First-principles data

Calculations on HoOF [R-3m] with r2SCAN+rVV10 yield a crystallographic density D_x of 8.76 g/cc and a formation energy with respect to competing phases of -34 meV per atom. When HoOF (phase not stated) is measured, the density is 8.4 g/cm³.

With HSE06, we obtain for delafossite CuGaO2 [R-3m] ((0001) plane strained biaxially by -1%) a calculated VBM–CBM gap of 2.47 eV. Experiment gives unstrained CuGaO2 (R-3m) a band gap of 2.55 eV (powder, optical absorption).

With r²SCAN, we obtain for beta-BeO a static dielectric constant of 6.8. Experimentally, BeO (P63mc) has a static permittivity of 6.4 (ceramic, 298 K).

With HSE06, we obtain for ordered Cs0.5Li0.5Pb [I-42d] a calculated smallest direct band-gap energy E_g,dir of 0.67 eV.

Calculations on BiInSe3 [R3m] with GLLB-SC yield a calculated lowest direct bandgap of 1.301 eV.

Calculations on CsMn2AsS [I4mm] with r²SCAN yield a calculated smallest direct band-gap energy E_g,dir of 1.18 eV.

With r2SCAN+rVV10, we obtain for KSeO2F [Pnma] a magnetic moment per atom of 0.00 μB/atom.

Calculations on M'-LuTaO4 [P2/c] with r²SCAN yield a crystallographic density D_x of 9.73 g/cc. Measurements on LuTaO4 (phase not stated) find a density of 9.75 g/cm³.

Calculations on KSi2N3 [Cmc2_1] with r²SCAN yield a K_0 of 200 GPa.

With HSE06, we obtain for ZnAlSbSe [R3m] a calculated smallest direct band-gap energy E_g,dir of 0.96 eV, a crystallographic density D_x of 4.60 g/cc and a formation energy with respect to competing phases of 26 meV per atom.

With PBEsol, we obtain for fcc Pt (3 GPa) an electron-phonon coupling constant λ of 0.528 and an electronic mean free path at T = 300 K of 6.096 nm. In experiments on Pt (Fm-3m) at ambient pressure, the electron–phonon coupling constant is 0.6 (empirical, from tunnelling, Tc and specific heat).

With r²SCAN, we obtain for perite PbBiO2Cl a cell volume per atom of 19.7 Å³/atom. Experimentally, it has a volume of 19.49 Å³/atom (diffraction).

With r2SCAN+rVV10, we obtain for Rb2BiCl3F2 [Pm] a calculated smallest direct band-gap energy E_g,dir of 4.57 eV.

With r²SCAN, we obtain for NaCrF4 [P-42_1m] a formation energy from the elements of -3.10 eV per atom.

With r2SCAN+U, we obtain for Ca2CoMnO6 [R-3] a ferromagnetic stabilization energy relative to the lowest competing magnetic order of 1.6 meV per magnetic atom.

Calculations on Rb2Zn2TeS4 [C2/m] with r2SCAN+rVV10 yield a formation energy from the elements of -0.90 eV per atom.

Calculations on stannite Ag2CdGeSe4 with GW (G0W0@r2SCAN) yield a calculated VBM–CBM gap of 0.74 eV.

With r2SCAN+rVV10, we obtain for Cs2NaVI6 [C2/m] (remark: the magnetic order is undecided) a site magnetic moment (max.) of 1.96 μB and a magnetization of 0.00 T.

With PBE+D3(BJ), we obtain for a sheet of VHfS4 [P2/m] (2 monolayers) a cleavage energy of 0.52 J/m².

With r²SCAN, we obtain for MgGe2O4 [P2/m] (remark: with a line 81% as strong at 127 cm⁻¹) a wavenumber of the most intense Raman band in the 120–400 cm⁻¹ region of 255 cm⁻¹.

With r²SCAN, we obtain for PtAlCu2 [I-4m2] a lowest zone-centre optic mode frequency (negative when imaginary) of 110.4 cm⁻¹.

With r²SCAN, we obtain for olivine-type Mg2GeS4 a magnetic moment per atom of 0.00 μB/atom.

With HSE06, we obtain for orthorhombic LiGaS2 a calculated VBM–CBM gap of 4.30 eV. In experiments on it, the band gap is 4.15 eV (orthorhombic Pna21, single crystal, optical absorption).

With r2SCAN+rVV10, we obtain for MgZrO3 [R3c] a crystallographic density D_x of 4.76 g/cc, a formation energy with respect to competing phases of 55 meV per atom and a cohesive energy of 6.70 eV per atom.